Calculated properties

Task: estimate the DFT-r2SCAN result for GdTaB$_4$ in No. 55.
Answer: density 9.52 g/cm³, energy above competing phases 86 meV/atom, cohesive energy 6.76 eV/atom and states at Fermi level 0.14 per eV per atom

Q: What does DFT-r2SCAN give for Ca$_8$InGa$_2$ in No. 12?
A: The bulk modulus is 27 GPa.

Task: estimate the r2SCAN with HSE06 band edges result for a La vacancy (V$_\text{La}$) in pyrochlore lanthanum hafnate in No. 227 (in the growth regime where the defect forms most readily).
Answer: formation energy with Fermi level at valence band top (charge +3) 3.57 eV, formation energy with Fermi level at valence band top (charge +2) 4.00 eV, formation energy with Fermi level at valence band top (charge +1) 4.87 eV, formation energy with Fermi level at valence band top (charge 0) 5.59 eV, formation energy with Fermi level at valence band top (charge -2) 7.46 eV and formation energy with Fermi level at valence band top (charge -3) 8.57 eV

Q: What does DFT-r2SCAN give for Si in Imma?
A: The energy above hull is 78 meV/atom, the cohesive energy is 4.59 eV/atom and the density is 2.25 g/cm³.
Experimentally, Si (Fd-3m) has a cohesive energy of 4.68 eV per atom (with the zero-point energy taken out). Experimentally, Si (phase not stated) has a density of 2.33 g/cm³ (77 K).

Q: What does r2SCAN shifted to the HSE06 gap give for Ga$_4$SnO$_7$ in No. 31?
A: The refractive index at 589 nm (along a) is 1.92, the refractive index at 589 nm (along b) is 1.90 and the refractive index at 589 nm (along c) is 1.87.

Q: What does DFT-r2SCAN give for CoNi2Rh9 in P4/mmm?
A: The site moments (Co) is 2.28 μB and the site moments (Ni) is 1.03 μB.

Task: estimate the DFT-r2SCAN result for Ca$_3$NF$_3$ in No. 11.
Answer: lowest optical phonon at the zone centre (negative if imaginary) 82.72 cm⁻¹

Task: estimate the DFT-r2SCAN result for SrHfWO6 in P-31c (at 300 K).
Answer: frequency below which heat is carried in 100 nm grains (50%) 59 cm-1 and frequency below which heat is carried in 100 nm grains (90%) 184 cm-1

Q: What does DFT-HSE06 give for Ge on Y's site next to Si on Y's site in cubic Y2O3 in Ia-3?
A: The binding energy (positive if they attract) (Ge_Y(+1) + Si_Y(+2) → Ge_Y–Si_Y(+3)) is 0.41 eV, the binding energy (positive if they attract) (Ge_Y(+1) + Si_Y(+1) → Ge_Y–Si_Y(+2)) is 0.54 eV, the binding energy (positive if they attract) (Ge_Y(-1) + Si_Y(+1) → Ge_Y–Si_Y(0)) is 1.23 eV and the binding energy (positive if they attract) (Ge_Y(-1) + Si_Y(-1) → Ge_Y–Si_Y(-2)) is 0.69 eV.

Q: What does DFT-HSE06 give for Ge3(PO4)F3 in R3?
A: The electronic permittivity is 2.94, the refractive index is 1.71, the birefringence is 0.014, the reflectance below the gap is 0.069 and the electronic polarisability is 16.6 Å³ per formula unit.

Task: estimate the r2SCAN+rVV10 result for GeSiSe$_3$ in No. 12 (T/K = 300).
Answer: median free path (heat carriers) 21 nm, median speed (heat carriers) 2.1 km/s and median lifetime (heat carriers) 9.6 ps

Q: What does DFT-r2SCAN give for BiWSbO$_6$ in No. 29?
A: The net moment is 0.0 μB per atom.